Simulation summary

* C8H9NOS (space group P-1): r2SCAN+rVV10 electrons per atom (filled shells, C 2p) 2.7, band centre from the valence band top (filled shells, C 2p) -4.91 eV, electrons per atom (filled shells, H 1s) 0.7, band centre from the valence band top (filled shells, H 1s) -5.82 eV, electrons per atom (filled shells, O 2p) 4.0, band centre from the valence band top (filled shells, O 2p) -5.04 eV
* Bi2MnSe4 (001) surface (space group C2/m): DFT-r2SCAN surface energy 0.15 J/m²
* Mg2GeO4 (space group Pnma), interstitial O: r2SCAN with HSE06 band edges zero phonon line (hole capture at charge -2) 3.65 eV, relaxation energy (hole capture at charge -2) 1.43 eV, mean phonon energy (hole capture at charge -2) 49 meV, lower bound on the Huang Rhys factor (hole capture at charge -2) 29.3, classical barrier to nonradiative capture (hole capture at charge -2) 0.86 eV, emission peak if radiative (hole capture at charge -2) 2.22 eV
* ZrTi3N4O2 (space group Amm2): MACE-MPA-0 (machine-learned potential) volume 15.4 Å³ per atom
* WSTe (space group R3m): rev-vdW-DF2 volume 21.5 Å³ per atom
* AuAlBi (space group P4/nmm): DFT-r2SCAN nearest neighbours (Au–Al) 2.59 Å, nearest neighbours (Au–Bi) 3.04 Å
* SrSn2Te3 (space group P-3m1): r2SCAN + spin-orbit coupling valence spin splitting 0.00 meV, valence spin splitting coefficient α 0.00 eV Å, conduction split off energy 0.43 eV, conduction spin splitting 0.00 meV, conduction spin splitting coefficient α 0.00 eV Å
* Sc2S1.1Se1.9 (space group Fddd), substitutionally disordered alloy: DFT-HSE06 computed band gap with spin-orbit coupling 1.48 eV, computed least direct gap 1.61 eV, computed gap bowing 0.27 eV
* AgMgRhF6 (space group P-31c), hole carriers: r2SCAN + spin-orbit coupling (remark: The holes are so heavy that they may hop rather than move in bands, which the calculation assumes) highest power factor over relaxation time (600 K) 13 ×10¹⁰ W/(m K² s), highest power factor over relaxation time (900 K) 12 ×10¹⁰ W/(m K² s)
* TaFeSb (space group P63mc): DFT-HSE06 computed smallest direct gap 0.601 eV
* Ru2TaIn (space group Fm-3m), temperature: 300: Boltzmann equation in r2SCAN+rVV10 mean width of the phonons, as a share of their frequency, at 300 K by the Boltzmann equation in r2SCAN 0.39 %, share of the lattice thermal conductivity that is tunnelling between modes at 300 K by the Boltzmann equation in r2SCAN 0.61 %
* C26H20N4O18Tb2 (space group P-1): r2SCAN+rVV10 volume 9.9 Å³ per atom
* ScCo2ZnGe2 (11-20) surface (space group P-3m1), t_film = 4.0 Å: PBEsol+DMFT largest lasting moment of a d shell in the paramagnet 0.365 μB, largest instantaneous moment of a d shell 1.435 μB, mass enhancement of the quasiparticles 1.508
* ZrFeBi (space group F-43m), j: 0.41, double counting: fixed, bands: pbesol, kelvin: 600: PBEsol+DMFT at 600 K with J = 0.41 eV and a fixed double counting magnetic ions' share of the states at the poorer edge of the gap by DMFT, taken as 0 if there is no gap or a wide band sets it 0.00 %
* BiSCl (space group P3m1): MVS computed smallest direct gap 2.223 eV; vs expt.: BiSCl (Pnma): band gap = 1.9 eV (powder)
* Sc2InGa (space group Pmma): DFT-r2SCAN computed band gap 0.00 eV
* Y2RuInC (space group P4/mmm): DFT-r2SCAN electrons per atom (filled shells, Y 4d) 2.0, band centre from the Fermi level (filled shells, Y 4d) -2.63 eV, electrons per atom (filled shells, Ru 4d) 7.1, band centre from the Fermi level (filled shells, Ru 4d) -2.58 eV, electrons per atom (filled shells, In 5s) 1.2, band centre from the Fermi level (filled shells, In 5s) -6.13 eV
* Sr6PdZn5 (space group Cmmm): DFT-r2SCAN (remark: metallic, and in good metals electrons carry most of the heat) bulk over shear modulus 1.83, longitudinal sound speed 3.38 km/s, transverse sound speed 1.90 km/s, mean sound speed 2.11 km/s, Debye temperature 206 K, minimum lattice thermal conductivity 0.43 W/(m K)
* Cu4AgAu (space group F-43m): DFT-r2SCAN interband ε2 (3 eV) 8.5, interband ε2 (5 eV) 3.2
* Sc4Pd2AgIn (space group R-3m): DFT-PBEsol lowest optical phonon at the zone centre (negative if imaginary) 31.79 cm⁻¹
* PdOsS3 (space group P-1): r2SCAN+rVV10 density 7.73 g/cm³, energy above competing phases 88 meV/atom, cohesive energy 4.87 eV/atom, states at Fermi level 0.13 per eV per atom
* Zn2GaV3O8 (space group R-3): r2SCAN+U volume 10.6 Å³ per atom
* NiPdGe (space group P4/nmm): DFT-r2SCAN formation energy -0.44 eV per atom
* TaV3Ga2C2 (space group P3m1), Fe(V) center (site 1 of 3), with 8.33% iron: DFT-r2SCAN (remark: doubtful) net spin moment of the cell 1.336 μB